Simulation summary

* cubic KBiF6 in Ia-3: r2SCAN meta-GGA K/μ 2.29, P-wave velocity V_P 2.54 km/s, transverse elastic wave velocity v_t 1.33 km/s, Debye-averaged speed of sound 1.49 km/s, Debye temperature θ_D 172 K, κ_L,min 0.43 W/m·K
* Mg2Rh2Si in P4/mbm: r2SCAN meta-GGA (remark: metallic, and in good metals electrons carry most of the heat) K/μ 2.33, P-wave velocity V_P 5.87 km/s, transverse elastic wave velocity v_t 3.07 km/s, Debye-averaged speed of sound 3.43 km/s, Debye temperature θ_D 406 K, κ_L,min 1.1 W/m·K
* AgPd2Te4 in P2/m: r2SCAN+rVV10 (remark: metallic, and in good metals electrons carry most of the heat) K/μ 3.22, P-wave velocity V_P 3.38 km/s, transverse elastic wave velocity v_t 1.59 km/s, Debye-averaged speed of sound 1.78 km/s, Debye temperature θ_D 183 K, κ_L,min 0.43 W/m·K
* YZrAl4 in F-43m: r2SCAN meta-GGA (remark: metallic, and in good metals electrons carry most of the heat) K/μ 1.19, P-wave velocity V_P 7.16 km/s, transverse elastic wave velocity v_t 4.51 km/s, Debye-averaged speed of sound 4.97 km/s, Debye temperature θ_D 556 K, κ_L,min 1.3 W/m·K
* La6AgTe5 in C2/m: r2SCAN+rVV10 (remark: metallic, and in good metals electrons carry most of the heat) K/μ 2.24, P-wave velocity V_P 3.76 km/s, transverse elastic wave velocity v_t 1.99 km/s, Debye-averaged speed of sound 2.22 km/s, Debye temperature θ_D 206 K, κ_L,min 0.42 W/m·K
* SrCuF6 in R-3m: r2SCAN meta-GGA K/μ 3.57, P-wave velocity V_P 4.52 km/s, transverse elastic wave velocity v_t 2.04 km/s, Debye-averaged speed of sound 2.30 km/s, Debye temperature θ_D 297 K, κ_L,min 0.90 W/m·K
* tetragonal Na2SrV4O12 in P4/nbm: r2SCAN meta-GGA K/μ 1.69, P-wave velocity V_P 5.02 km/s, transverse elastic wave velocity v_t 2.89 km/s, Debye-averaged speed of sound 3.20 km/s, Debye temperature θ_D 390 K, κ_L,min 1.0 W/m·K
* orthorhombic HF in Cmcm: r2SCAN+rVV10 K/μ 1.92, P-wave velocity V_P 3.96 km/s, transverse elastic wave velocity v_t 2.20 km/s, Debye-averaged speed of sound 2.45 km/s, Debye temperature θ_D 360 K, κ_L,min 1.1 W/m·K [lab value: HF (solid, Cmc21): Debye temperature = 177 K (calorimetric, from low-temperature heat capacity)]
* Cs2MoO2S2 in C2/c: r2SCAN+rVV10 K/μ 2.39, P-wave velocity V_P 2.74 km/s, transverse elastic wave velocity v_t 1.42 km/s, Debye-averaged speed of sound 1.59 km/s, Debye temperature θ_D 157 K, κ_L,min 0.34 W/m·K
* BiIrF8 in P21/m: r2SCAN+rVV10 K/μ 2.66, P-wave velocity V_P 2.85 km/s, transverse elastic wave velocity v_t 1.42 km/s, Debye-averaged speed of sound 1.60 km/s, Debye temperature θ_D 196 K, κ_L,min 0.54 W/m·K
* rhombohedral Ca3NiPd8 in R-3m: r2SCAN meta-GGA (remark: metallic, and in good metals electrons carry most of the heat) K/μ 2.44, P-wave velocity V_P 4.69 km/s, transverse elastic wave velocity v_t 2.42 km/s, Debye-averaged speed of sound 2.71 km/s, Debye temperature θ_D 308 K, κ_L,min 0.78 W/m·K
* BaSrVF6 in P-31c: r2SCAN+U K/μ 3.23, P-wave velocity V_P 4.34 km/s, transverse elastic wave velocity v_t 2.03 km/s, Debye-averaged speed of sound 2.29 km/s, Debye temperature θ_D 258 K, κ_L,min 0.67 W/m·K
* monoclinic La2MnTiS6 in P21/c: r2SCAN meta-GGA K/μ 2.16, P-wave velocity V_P 5.33 km/s, transverse elastic wave velocity v_t 2.85 km/s, Debye-averaged speed of sound 3.18 km/s, Debye temperature θ_D 341 K, κ_L,min 0.79 W/m·K
* tetragonal Fe2As in P4/nmm: r2SCAN meta-GGA (remark: metallic, and in good metals electrons carry most of the heat) K/μ 3.17, P-wave velocity V_P 4.52 km/s, transverse elastic wave velocity v_t 2.13 km/s, Debye-averaged speed of sound 2.40 km/s, Debye temperature θ_D 296 K, κ_L,min 0.84 W/m·K [lab value: Debye temperature = 296 K (polycrystal, calorimetric, low-temperature specific heat)]
* orthorhombic CeAuZn in Pnma: r2SCAN meta-GGA (remark: metallic, and in good metals electrons carry most of the heat) K/μ 3.05, P-wave velocity V_P 3.22 km/s, transverse elastic wave velocity v_t 1.54 km/s, Debye-averaged speed of sound 1.73 km/s, Debye temperature θ_D 184 K, κ_L,min 0.45 W/m·K
* CoPdPt2O6 in Cmmm: r2SCAN+U K/μ 2.83, P-wave velocity V_P 5.73 km/s, transverse elastic wave velocity v_t 2.81 km/s, Debye-averaged speed of sound 3.15 km/s, Debye temperature θ_D 420 K, κ_L,min 1.3 W/m·K
* monoclinic La8PtSn2 in C2/m: r2SCAN meta-GGA (remark: metallic, and in good metals electrons carry most of the heat) K/μ 3.04, P-wave velocity V_P 2.84 km/s, transverse elastic wave velocity v_t 1.36 km/s, Debye-averaged speed of sound 1.53 km/s, Debye temperature θ_D 142 K, κ_L,min 0.30 W/m·K
* YSc2In9 in P4/mmm: r2SCAN meta-GGA (remark: metallic, and in good metals electrons carry most of the heat) K/μ 2.43, P-wave velocity V_P 3.68 km/s, transverse elastic wave velocity v_t 1.89 km/s, Debye-averaged speed of sound 2.12 km/s, Debye temperature θ_D 221 K, κ_L,min 0.51 W/m·K
* tetragonal BaRh2InGa in P4/nmm: r2SCAN meta-GGA (remark: metallic, and in good metals electrons carry most of the heat) K/μ 3.06, P-wave velocity V_P 3.92 km/s, transverse elastic wave velocity v_t 1.87 km/s, Debye-averaged speed of sound 2.10 km/s, Debye temperature θ_D 225 K, κ_L,min 0.55 W/m·K
* orthorhombic Re2P in Pnma: r2SCAN meta-GGA (remark: metallic, and in good metals electrons carry most of the heat) K/μ 1.60, P-wave velocity V_P 5.95 km/s, transverse elastic wave velocity v_t 3.48 km/s, Debye-averaged speed of sound 3.85 km/s, Debye temperature θ_D 480 K, κ_L,min 1.3 W/m·K
* Bi2OS2 in Cmc21: r2SCAN meta-GGA K/μ 2.08, P-wave velocity V_P 3.25 km/s, transverse elastic wave velocity v_t 1.76 km/s, Debye-averaged speed of sound 1.96 km/s, Debye temperature θ_D 206 K, κ_L,min 0.47 W/m·K
* C3H7MnNO6 in Pna21: r2SCAN+U+rVV10 K/μ 2.49, P-wave velocity V_P 4.74 km/s, transverse elastic wave velocity v_t 2.42 km/s, Debye-averaged speed of sound 2.71 km/s, Debye temperature θ_D 384 K, κ_L,min 1.2 W/m·K
* tetragonal VPt4 in I4/m: r2SCAN meta-GGA (remark: metallic, and in good metals electrons carry most of the heat) K/μ 2.53, P-wave velocity V_P 4.50 km/s, transverse elastic wave velocity v_t 2.29 km/s, Debye-averaged speed of sound 2.57 km/s, Debye temperature θ_D 311 K, κ_L,min 0.84 W/m·K
* tetragonal Ba3Zr2O6 in I4/mmm: r2SCAN meta-GGA (remark: metallic, and in good metals electrons carry most of the heat) K/μ 1.64, P-wave velocity V_P 5.51 km/s, transverse elastic wave velocity v_t 3.20 km/s, Debye-averaged speed of sound 3.55 km/s, Debye temperature θ_D 407 K, κ_L,min 0.98 W/m·K
* Sc2TiZnO in P4/mmm: r2SCAN meta-GGA (remark: metallic, and in good metals electrons carry most of the heat) K/μ 1.72, P-wave velocity V_P 6.65 km/s, transverse elastic wave velocity v_t 3.81 km/s, Debye-averaged speed of sound 4.23 km/s, Debye temperature θ_D 505 K, κ_L,min 1.3 W/m·K
* monoclinic Sr3Al2Sb4 in C2/c: r2SCAN+rVV10 K/μ 1.73, P-wave velocity V_P 3.92 km/s, transverse elastic wave velocity v_t 2.24 km/s, Debye-averaged speed of sound 2.49 km/s, Debye temperature θ_D 232 K, κ_L,min 0.46 W/m·K
* rhombohedral Y2BiS in R-3m: r2SCAN+rVV10 (remark: metallic, and in good metals electrons carry most of the heat) K/μ 1.63, P-wave velocity V_P 4.53 km/s, transverse elastic wave velocity v_t 2.63 km/s, Debye-averaged speed of sound 2.92 km/s, Debye temperature θ_D 295 K, κ_L,min 0.63 W/m·K
* CaGa2S4 in Cccm: r2SCAN meta-GGA K/μ 1.66, P-wave velocity V_P 4.89 km/s, transverse elastic wave velocity v_t 2.82 km/s, Debye-averaged speed of sound 3.13 km/s, Debye temperature θ_D 332 K, κ_L,min 0.74 W/m·K
* orthorhombic Ca2YGa4 in Immm: r2SCAN meta-GGA (remark: metallic, and in good metals electrons carry most of the heat) K/μ 1.36, P-wave velocity V_P 4.82 km/s, transverse elastic wave velocity v_t 2.94 km/s, Debye-averaged speed of sound 3.24 km/s, Debye temperature θ_D 336 K, κ_L,min 0.72 W/m·K
* monoclinic Ca8Ga2Sn in C2/m: r2SCAN meta-GGA (remark: metallic, and in good metals electrons carry most of the heat) K/μ 1.63, P-wave velocity V_P 4.23 km/s, transverse elastic wave velocity v_t 2.46 km/s, Debye-averaged speed of sound 2.73 km/s, Debye temperature θ_D 257 K, κ_L,min 0.51 W/m·K
* monoclinic CH4N5Cl in Cc: r2SCAN+rVV10 K/μ 2.69, P-wave velocity V_P 3.87 km/s, transverse elastic wave velocity v_t 1.93 km/s, Debye-averaged speed of sound 2.16 km/s, Debye temperature θ_D 287 K, κ_L,min 0.85 W/m·K
* Bi3Te2Se in P-3m1: r2SCAN+rVV10 (remark: metallic, and in good metals electrons carry most of the heat) K/μ 1.73, P-wave velocity V_P 2.69 km/s, transverse elastic wave velocity v_t 1.53 km/s, Debye-averaged speed of sound 1.71 km/s, Debye temperature θ_D 158 K, κ_L,min 0.31 W/m·K